Q: What does r2SCAN meta-GGA give for Fe3Ni4 (Immm)?
A: The K0 is 194 GPa.

Q: What does r2SCAN meta-GGA give for UB12H12 (P31c)?
A: The volume per atom is 9.2 Å3/atom.

Task: estimate the r2SCAN+rVV10 result for AgIn4SbSe8 (R3m).
Answer: rms displacement of Se along c at 298 K 0.134 angstrom and square root of the mean-square displacement (MSD) of Se along an axis normal to c at 298 K 0.127 angstrom

Task: estimate the r2SCAN meta-GGA result for PtCu2Au8 (C2/m).
Answer: DOS(EF) 0.30 per eV per atom

Task: estimate the PET-MAD, on structures that it relaxed and DFT didn't result for the (001) facet of FeB (iron monoboride) (Pccn) (remark: on (001), with the saddle 0.31 eV below the gas).
Answer: H2 dissociation barrier starting from the gas-phase molecule, with energies and relaxed structures from a machine-learned interatomic potential 0.00 eV

Q: What does r2SCAN with HSE06 band edges give for the H_i defect in CaSeO4 (calcium selenate) (I41/a) (in equilibrium with the competing phases the host would decompose into)?
A: The defect formation energy at mid-gap is 1.44 eV.

Task: estimate the HSEsol result for titanite (calcium titanosilicate) (C2/c).
Answer: C33 268 GPa, C44 57.1 GPa and C66 75.8 GPa

Q: What does MACE-MPA-0 (machine-learned potential) give for ordered Sn2.5Ge0.5C2 (Cm) (remark: without LO-TO splitting)?
A: The highest optical phonon frequency at Γ is 496 cm-1.

Q: What does HSE06 hybrid DFT give for the O_i-Hf_Zr associate in monoclinic zirconium(IV) oxide (P21/c)?
A: The ε(2+/0) − Ev is 0.99 eV, the Ec − ε(2+/0) is 4.22 eV, the ε(0/2−) − Ev is 2.46 eV and the Ec − ε(0/2−) is 2.74 eV.

Q: What does r2SCAN meta-GGA give for Ni3GeAs (Pmmn)?
A: The ρλ along the worst axis is 17.6 ×10⁻¹⁶ Ω m².

Task: estimate the r2SCAN with HSE06's shift result for a-SiN0.163 (2.393 g/cc) (remark: a learned potential made the glass; this method failed a lab check: refractive index).
Answer: refractive index at 633 nm 4.036

Q: What does r2SCAN+rVV10 give for titanium nitride (001) on a sodium fluoride (001) (rock salt structure) substrate?
A: The interface spacing is 2.37 angstrom.

Q: What does PET-OMat-S (machine-learned potential) give for YLuCu2Te4 (P2/m)?
A: The frequency of the lowest Γ-point optical mode (negative values denote imaginary frequencies) is 39.59 cm-1.

Q: What does rev-vdW-DF2 give for NbRuGe (P-6m2)?
A: The C13 is 94.15 GPa, the C33 is 359.5 GPa, the C44 is 61.53 GPa, the ν_VRH is 0.325, the polycrystalline longitudinal elastic wave velocity vl is 5.818 km s⁻¹ and the polycrystalline transverse sound velocity is 2.964 km s⁻¹.

In the lab, KNbO3 (P4mm) shows a volume of 12.98 Å³/atom (diffraction).
Q: What does optB86b-vdW give for KNbO3 (potassium metaniobate) (R-3)?
A: The volume per atom is 15.1 Å3/atom.

Q: What does r2SCAN meta-GGA give for BaSrAl4O8 (Imm2) (at 600 K)?
A: The intragrain lattice thermal conductivity along a for a grain size of 100 nm is 2.1 W/m·K, the intragrain lattice thermal conductivity along b for a grain size of 100 nm is 2.1 W/m·K and the phonon thermal conductivity in the c direction inside one 100 nm grain is 1.9 W/m·K.

Q: What does DFT-LDA give for an ordered YIn0.2Al0.8(110) slab (P4/mmm) (t_film = 5.1 Å)?
A: The density of states N(E) averaged over approximately EF ± 0.2 eV is 0.780 states/eV per atom.

Task: estimate the r2SCAN+rVV10 result for C12H17NS2 (P21).
Answer: C 2p orbital occupancy per atom 2.9, C 2p-band center vs. VBM (occupied states) -5.42 eV, H 1s orbital occupancy per atom 0.7, H 1s-band center vs. VBM (occupied states) -6.02 eV, N 2p orbital occupancy per atom 3.9 and N 2p-band center vs. VBM (occupied states) -4.29 eV

Task: estimate the r2SCAN meta-GGA result for the (100) surface of Fe4Al3Ge (P4/mmm) (ending in half a plane of Fe over Al3Ge).
Answer: mean in-plane tensile surface stress 1.2 N/m

Q: What does r2SCAN meta-GGA give for Ca2CdNpO6 (R3)?
A: The E above hull is 30 meV per atom, the cohesive energy per atom is 5.53 eV per atom, the mass density is 6.12 g/cm3 and the DFT+SOC formation energy is -2.892 eV per atom.

Task: estimate the r2SCAN+rVV10 result for CsYbInTe3 (Cmcm).
Answer: ytterbium site moment 0.14 μB

Task: estimate the r2SCAN meta-GGA result for Ru5GaAl6 (Immm) (remark: metallic, and in good metals electrons carry most of the heat).
Answer: K/μ 1.83, longitudinal sound velocity 6.70 km s⁻¹, transverse sound velocity 3.77 km s⁻¹, vm 4.19 km s⁻¹, Debye characteristic temperature 524 K and minimum phonon thermal conductivity 1.4 W/m·K

Task: estimate the r2SCAN meta-GGA result for HfZr2IrAu2In3 (Amm2).
Answer: unscreened plasma energy of the conduction electrons 2.48 eV, minimum Drude plasma frequency over polarization directions 1.54 eV, lowest plasmon excitation energy 13.54 eV, solar absorptivity of the opaque material 47 %, visible transmittance T_vis at a film thickness of 10 nm 22 % and spectral width of the hyperbolic regime 0.00 eV

Task: estimate the r2SCAN+rVV10 result for Ba2GdInS5 (Cmc21).
Answer: In 5s-band center vs. VBM (occupied states) -6.08 eV, In 5p orbital occupancy per atom 1.6, S 3p orbital occupancy per atom 5.0 and S 3p-band center vs. VBM (occupied states) -1.46 eV

Q: What does MACE-MPA-0 (machine-learned potential) give for In3GaAl2As6 (P3m1)?
A: The heat of formation is -0.31 eV per atom.

Q: What does HSE06 hybrid DFT give for Cs2SnF4 (I4/mmm)?
A: The calculated VBM–CBM gap is 3.12 eV.

Task: estimate the r2SCAN meta-GGA result for KZn4Sb3O12 (R3) (temp. 600 K).
Answer: phononic part of the thermal conductivity 2.7 W/m·K, isotope-pure lattice thermal conductivity (LTC) 2.7 W/m·K, lattice thermal conductivity κL for 100 nm grains 2.0 W/m·K, lattice thermal diffusivity 0.89 mm²/s, constant-volume heat capacity 3.06 MJ/(m³ K) and heat-capacity-weighted mean anharmonic linewidth relative to frequency (%) 3.3

Task: estimate the HSE06 hybrid DFT result for anti-NiAs-type niobium(III) nitride (+3% uniaxial strain parallel to [11-20]).
Answer: density of states N(E) averaged over approximately EF ± 0.2 eV 0.140 states/eV per atom

Task: estimate the r2SCAN + SOC result for C2H6MnO6S (Fddd).
Answer: magnetic anisotropy constant K 0.014 MJ/m³ and magneto-crystalline anisotropy energy E_MCA 0.012 meV per magnetic atom

Q: What does r2SCAN meta-GGA give for LaAgZn3 (Cmcm)?
A: The elastic stiffness C11 is 106 GPa, the elastic stiffness C12 is 61.5 GPa, the elastic stiffness C13 is 65.3 GPa, the elastic stiffness C22 is 105 GPa, the elastic stiffness C23 is 61.8 GPa and the elastic stiffness C33 is 92.2 GPa.

Task: estimate the r2SCAN+rVV10 with HSE06 band edges result for the monoclinic yttrium disilicate (110)/monoclinic tantalum oxynitride (11-1) interface.
Answer: VBO (Y2Si2O7 − TaON) -1.75 eV and CBO (Y2Si2O7 − TaON) 1.79 eV

Q: What does r2SCAN meta-GGA give for TiMnIrSi (F-43m)?
A: The K/μ is 1.87, the longitudinal sound velocity is 6.47 km s⁻¹, the transverse sound velocity is 3.61 km s⁻¹, the vm is 4.02 km s⁻¹, the Debye characteristic temperature is 513 K and the minimum phonon thermal conductivity is 1.4 W/m·K.